Calculated properties

compound; space group; case; functional; remark; result; experiment
C7H5BF2O3; P21/c; -; HSE06; -; calculated VBM–CBM gap 3.4 eV; -
triclinic K4PdAs2S8; P-1; -; r2SCAN+rVV10; -; "⟨q_Bader⟩(K) 0.83 e; ⟨q_Bader⟩(Pd) 0.36 e; ⟨q_Bader⟩(As) 1.17 e; ⟨q_Bader⟩(S) -0.76 e"; -
orthorhombic HgCdS2; Pmn21; mercury-on-cadmium antisite defect, in the growth that favours it most; r2SCAN+rVV10 with HSE06 band edges; -; formation energy (EF = Eg/2) 0.10 eV; -
cubic Ga7AlP8; F-43m; phosphorus-on-aluminum antisite defect; r2SCAN with HSE06 band edges; -; emission FWHM at 300 K for electron capture in charge state +2 0.30 eV; -
hexagonal Hf6MnGe2; P-62m; -; r²SCAN; -; calculated VBM–CBM gap 0.0 eV; -
Cu2CdSiTeSe3; Cm; -; phonons at Γ and the response to a field (r2SCAN); -; "ε_static as supplied to AMSET 11.7; effective polar optical phonon energy 22 meV"; -
orthorhombic KZrVF7; Pnna; -; HSE06; -; calculated VBM–CBM gap 3.4 eV; -
monoclinic CaTi2TeO8; C2/m; -; r²SCAN; -; "avg. Bader vol. (Ca) 11.3 Å³; avg. Bader vol. (Ti) 7.6 Å³; avg. Bader vol. (Te) 8.3 Å³; avg. Bader vol. (O) 13.8 Å³"; -
HfSnS2Se2; Cm; -; r2SCAN+D3(BJ); -; "density 5.851 g/cc; average nearest-neighbor distance 2.578 Å; mean Hf–neighbor distance (6 nearest neighbors) 2.622 Å"; -
monoclinic BiFePaO5; C2/c; -; HSE06; -; max abs(m) in Fe atomic spheres 3.27 μB; -
orthorhombic Rb2Pd3ZrS6; Fmmm; -; r2SCAN shifted to the HSE06 gap; -; "real part of the refractive index for E ∥ a at 589 nm 2.93; refractive index along the b axis at 589 nm 2.60; n (E ∥ c, λ = 589 nm) 2.88"; -
tetragonal V4Ru3Rh; P4/mmm; -; r²SCAN; -; "Néel temperature 145 K; mean-field ordering temperature 245 K; Weiss temperature θW 160 K; magnon bandwidth W 356 meV"; -
tetragonal Ti3NbFe2; P4/mmm; -; r²SCAN; -; Fe magnetic moment 1.17 μB; -
tetragonal AlInAs2(001) [zincblende (100)] deposited on tetragonal CuAlTe2(001), coincidence cell 4; -; -; r2SCAN+rVV10 with HSE06 band edges; not checked against measurements; "hole barrier from the film into the substrate -0.46 eV; electron barrier from the substrate into the film -1.17 eV"; -
triclinic C7H8BrNO; P-1; -; r2SCAN+rVV10; -; "C 2p PDOS per atom integrated over occupied states 2.7; DOS-weighted average of E − E_VBM over occupied C 2p states -4.91 eV; H 1s PDOS per atom integrated over occupied states 0.6; DOS-weighted average of E − E_VBM over occupied H 1s states -5.18 eV; O 2p PDOS per atom integrated over occupied states 4.6; DOS-weighted average of E − E_VBM over occupied O 2p states -4.52 eV"; -
hexagonal RbMo3Se3; P63/m; n-type carriers; r2SCAN with spin–orbit coupling; The undoped crystal's own electrons and holes change the coefficient by 10 μV/K or more up to 10²⁰ per cm³ at 300 K, up to 10²⁰ at 600 K and up to 10²¹ at 900 K, and the second set's often at heavier doping and lower temperature too. Those values hang on the gap, and on giving electrons and holes the same relaxation time. r2SCAN can close a real gap. HSE06 gives these bands no gap; "S at carrier concentration 1e+18 cm⁻³ and T = 300 K -2 uV/K; S at carrier concentration 1e+19 cm⁻³ and T = 300 K -7 uV/K; S at carrier concentration 1e+21 cm⁻³ and T = 300 K -22 uV/K"; -
tetragonal MgAs2; I4122; -; AFQMC on cohesion (with the RPA's size correction); -; "AFQMC cohesive energy 2.92 eV/atom; correlation fraction of the cohesive energy (E_coh^corr/E_coh) 57.6 %"; -
IrRh5Ni3; P31m; -; PET-OMat-S (machine-learned potential); -; lowest ω_opt(Γ) (< 0 if imaginary) 102.8 cm⁻¹; -
Ti2FeIn; -; (110) slab, about 8 Å thick (on the ordered crystal's own axes), with Cd for the outermost In; SCAN+rVV10; -; N(E) within ~0.2 eV of EF 0.797 states/eV per atom; -
cubic Cs2BaSi4; P213; no spin; r²SCAN; -; "G-modulus 6.2 GPa; E 17.1 GPa"; -
monoclinic KSrTiTaO6; Cm; -; evGW0; -; calculated VBM–CBM gap 3.6 eV; -
aluminum nitride; -; missing aluminum atom paired with zinc on the aluminum site; HSE06; Zn_Al–v_Al can rearrange into a lower defect; "E(0/-) - E_VBM 1.54 eV; E_CBM - E(0/-) 4.06 eV; E(-/2-) - E_VBM 2.30 eV; E_CBM - E(-/2-) 3.30 eV; E(2-/3-) - E_VBM 2.95 eV; E_CBM - E(2-/3-) 2.65 eV"; -
Y4GaSnO; Cmcm; -; r²SCAN; -; "Sn 5s PDOS per atom integrated over occupied states 1.3; normalized first moment of the occupied Sn 5s projected density of states about EF -7.73 eV; Sn 5p PDOS per atom integrated over occupied states 3.3; normalized first moment of the occupied Sn 5p projected density of states about EF -2.27 eV; O 2p PDOS per atom integrated over occupied states 4.9; normalized first moment of the occupied O 2p projected density of states about EF -6.20 eV"; -
SrLu2O4; Cmcm; -; r²SCAN; -; "G-modulus 74 GPa; E 188 GPa"; -
tetragonal ZrRu5Ga4; P4/mmm; -; r²SCAN; -; magnetic moment 0.1 μB/atom; -
triclinic C36H30N4; P-1; -; r2SCAN+rVV10; -; hole effective mass along the a axis 9.6 m0; -
orthorhombic K4ZnW3O12; P212121; -; HSE06; -; volume 21 Å3/atom; K4ZnW3O12 (P-1): volume = 17.56 Å³/atom (diffraction)
Cu2CdSnTe4; I-42m; Li on Cd's site; HSE06; -; "E(0/-) - E_VBM 0.04 eV; E_CBM - E(0/-) 0.67 eV"; -
tetragonal Mn2FeAuN; P4/mmm; -; r²SCAN; -; "Fe–N nearest-neighbor distance 1.90 Å; Mn–N nearest-neighbor distance 2.03 Å; Mn–Au nearest-neighbor distance 2.78 Å"; -
monoclinic CrSn(PO4)2; P21/m; -; r2SCAN+U; -; Weiss temperature θW -7.4 K; -
tetragonal NbV3; P4/nmm; on the lattice of HfV3; MS1; -; N(E) within ~0.2 eV of EF 1.645 states/eV per atom; -
rhombohedral PtHgF6; R-3; -; LDA+U; -; lowest ω_opt(Γ) (< 0 if imaginary) 100.3 cm⁻¹; -